Calculated properties

| crystal | space group | system | experiment | method | average volume per atom [Å³/atom] |
|---|---|---|---|---|---|
| Cs3NaPd2H4 | Cmcm, no. 63 | - | - | DFT-r2SCAN | 24.0 |
| Cs2K2ZnP2 | R-3m, no. 166 | - | - | r2SCAN+rVV10 | 37.6 |
| Al2PSb | P3m1 | - | - | DFT-PBE | 25.2 |
| O3-NaRhO2 | R-3m | +3% biaxial strain in the (11-20) plane | unstrained NaRhO2 (R-3m): volume = 10.75 Å³/atom (diffraction) | DFT-PBE | 11.7 |
| CrB-type vanadium monoboride | - | - | volume = 9.16 Å³/atom (295 K, diffraction) | MACE-MPA-0 (machine-learned potential) | 9.2 |
| Rb3ReN3 | C2/m, no. 12 | - | - | DFT-r2SCAN | 21.9 |
| LiGa(CN2)2 | C2/m, no. 12 | - | - | r2SCAN+D4 | 10.1 |
| RbOH·H2O | Cmc21, no. 36 | - | - | r2SCAN+rVV10 | 11.1 |